{"formula": "baddeleyite-type TaON", "xc": "DD-r2SCANH with spin-orbit coupling", "calculated band gap [eV]": 3.24, "expt.": "band gap 2.29 eV"}
{"formula": "LiCrTc2O6", "sg": "R3, rhombohedral", "xc": "DFT (r2SCAN)", "ρ_calc [g/cm3]": 5.72, "atomization energy per atom [eV atom⁻¹]": 5.39}
{"formula": "Ca3WO6", "sg": "P-31c, trigonal", "xc": "r2SCAN+U", "calculated smallest direct gap [eV]": 3.92}
{"formula": "KBiTe2", "sg": "R-3m, rhombohedral", "xc": "DFT (r2SCAN)", "effective hole mass m_h* along the direction of largest mass [m0]": 14.34, "separation ΔE between the top valence band and the next lower band at the hole band edge [eV]": 0.44, "minimum interband spacing to the next-higher band over near-edge electron states [eV]": 0.67, "smallest energy separation to the next band among states near the valence band maximum [eV]": 0.06, "r2SCAN conduction-band N_v*K*": 1.6}
{"formula": "Fe2Hf3Ta2O13", "sg": "C2/m", "xc": "DFT-PBE", "ρ_calc [g/cm3]": 7.50, "ΔE vs. competing phases [meV/atom]": 98, "atomization energy per atom [eV atom⁻¹]": 6.97, "DOS at E_F [per eV per atom]": 0.24}
{"formula": "ZnCl2", "sg": "I-42d", "case": "Au substituting for Zn, 1 in 10", "xc": "PBE0@PBE", "remark": "doubtful", "calculated maximum bandgap in the neighbourhood of the Fermi energy [eV]": 2.241}
{"formula": "Ca2Mg14Ag3", "sg": "R-3m, rhombohedral", "xc": "DFT-PBEsol", "V/N [Å³ per atom]": 22.5}
{"formula": "ScGa2AlO6", "sg": "Pna21, orthorhombic", "xc": "hybrid DFT (HSE06)", "calculated smallest direct gap [eV]": 5.59, "calculated E_g (with SOC) [eV]": 5.58}
{"formula": "TiRuPtSi2", "sg": "I-4m2, tetragonal", "case": "on the lattice of ZrRuPtSi2", "xc": "DFT-PBEsol", "lowest zone-center optical phonon frequency (negative if imaginary) [cm^-1]": 69.23}
{"formula": "K2NaSi3B2O10Cl", "sg": "P1, triclinic", "xc": "DFT (r2SCAN)", "calculated band gap [eV]": 5.33}
{"formula": "Al2S3", "sg": "Cc", "xc": "HSE06@PBE", "calculated minimum direct band gap [eV]": 4.051, "expt.": "Al2S3 (P61): band gap 4.1 eV"}
{"formula": "cubic Laves phase ScAl2", "xc": "DFT (r2SCAN)", "V/N [Å³ per atom]": 17.9}
{"formula": "åkermanite (Ca2MgSi2O7)", "xc": "an optimally tuned hybrid (PBE-based)", "offset of the lowest direct gap above the band gap, calculated with the optimally tuned hybrid [eV]": 0.50, "tuned SR EXX fraction [%]": 34.6, "position variance ⟨r²⟩ − ⟨r⟩² of the tuning Wannier function [Å²]": 0.97}
{"formula": "BiSbSeTe2", "sg": "Pm", "case": "sheet, 2 layers", "xc": "PET-MAD-S 1.6+D3(BJ) (machine-learned potential)", "cleavage energy E_cl [J/m2]": 0.33}
{"formula": "rutile SnO2", "sg": "P42/mnm, tetragonal", "xc": "HSE06@PBE", "calculated band gap [eV]": 2.73, "expt.": "band gap 3.7 eV (rutile)"}
{"formula": "RuO2", "sg": "P42/mnm, tetragonal", "case": "at 6 GPa", "xc": "WC", "lowest zone-center optical phonon frequency (negative if imaginary) [cm^-1]": 155.0}
{"formula": "Ti2Ga", "sg": "P63/mmc, hexagonal", "case": "-4.5% biaxial strain in the (0001) plane", "xc": "DFT (r2SCAN)", "V/N [Å³ per atom]": 14.9, "expt.": "unstrained Ti2Ga (P63/mmc): volume 16.15 Å³/atom (diffraction)"}
{"formula": "SbAs2S3I3", "sg": "P21, monoclinic", "xc": "r2SCAN+D4", "magnetic moment [μB/atom]": 0.00}
{"formula": "Fe2ZrSi2", "sg": "I4/mmm, tetragonal", "xc": "DFT-PBEsol", "incompressibility [GPa]": 198}
{"formula": "FeVMoO7", "sg": "P21/c, monoclinic", "xc": "r2SCAN+U", "magnetic moment [μB/atom]": 0.00}
{"formula": "AcMgGeH", "sg": "P-6m2, hexagonal", "xc": "r2SCAN with spin-orbit coupling", "VBM spin splitting (r2SCAN) [meV]": 0.000, "Rashba spin-orbit coupling strength at the top of the valence band in r2SCAN [eV Å]": 0.00, "CBM spin splitting (r2SCAN) [meV]": 0.000, "r²SCAN conduction-band-edge Rashba constant [eV Å]": 0.00, "valley splitting at the valence band maximum (r2SCAN) [meV]": 0.000}
{"formula": "PdSeS", "sg": "P3m1", "xc": "hybrid DFT (HSE06)", "calculated band gap [eV]": 0.00, "expt.": "PdSeS (alloy, Pbca): band gap 0.65 eV"}
{"formula": "TiSiC2", "sg": "P-4m2, tetragonal", "xc": "MACE-MPA-0 (machine-learned potential)", "polycrystalline shear modulus in the Voigt-Reuss-Hill approximation [GPa]": 60.32, "VRH-averaged elastic modulus E [GPa]": 161.7, "second-order elastic constant C11 [GPa]": 293.8, "second-order elastic constant C12 [GPa]": 62.40, "second-order elastic constant C13 [GPa]": 140.4, "second-order elastic constant C33 [GPa]": 245.4}
{"formula": "CdHTeF", "sg": "P6cc, hexagonal", "xc": "DFT (r2SCAN)", "V/N [Å³ per atom]": 22.8}
{"formula": "H3B3O3", "sg": "R3, rhombohedral", "xc": "r2SCAN+rVV10", "ρ_calc [g/cm3]": 1.34, "ΔE vs. competing phases [meV/atom]": 121, "atomization energy per atom [eV atom⁻¹]": 5.17}
{"formula": "BGaP2", "sg": "P-4m2, tetragonal", "xc": "DFT-PBEsol", "second-order elastic constant C33 [GPa]": 229.1, "second-order elastic constant C44 [GPa]": 100.6, "ν_H": 0.213, "Vickers hardness predicted by an empirical model [GPa]": 12.66, "polycrystalline P-wave velocity [km s⁻¹]": 7.747, "polycrystalline transverse sound velocity [km s⁻¹]": 4.680}
{"formula": "K2MgBeF6", "sg": "Fm-3m", "xc": "DFT (r2SCAN)", "electronic dielectric constant": 2.14, "frequency of the lowest-lying optical mode [cm^-1]": 162, "frequency of the highest optical mode at the Γ point (LO–TO splitting included) [cm^-1]": 567, "1/ε_∞ − 1/ε_0": 0.385}
{"formula": "Cs2Au3TlSb2", "sg": "P-3m1", "xc": "DFT-PBEsol", "V/N [Å³ per atom]": 39.4}
{"formula": "Y2Mn6O9", "sg": "P-31m, trigonal", "case": "u: 6.2, double counting: following, kelvin: 600", "xc": "PBEsol+DMFT at 600 K with U = 6.2 eV, paramagnetic", "energy gap from paramagnetic DMFT [eV]": 3.6, "largest long-lived local moment of the paramagnet along a single axis from dynamical mean-field theory [μ_B]": 4.8, "largest instantaneous local magnetic moment along one axis from DMFT [μ_B]": 4.86}
{"formula": "zinc-blende GaAs", "sg": "F-43m, cubic", "case": "+3% uniaxial strain along [001]", "xc": "GLLB-SC", "electron effective mass m* [m0]": 0.03, "expt.": "unstrained GaAs (zinc blende, F-43m): electron mass 0.067 m_e (literature value)"}
{"formula": "Mg incorporated into Al25Ga5In6N36", "xc": "HSE06 momentum matrix elements and transition energies", "radiative electron trapping coefficient [10⁻¹³ cm³/s]": 0.597}
{"formula": "V2H", "sg": "P42/nnm, tetragonal", "xc": "DFT (r2SCAN)", "calculated band gap [eV]": 0.00, "expt.": "VH0.5 (alloy): band gap 0 eV (a metal, no gap)"}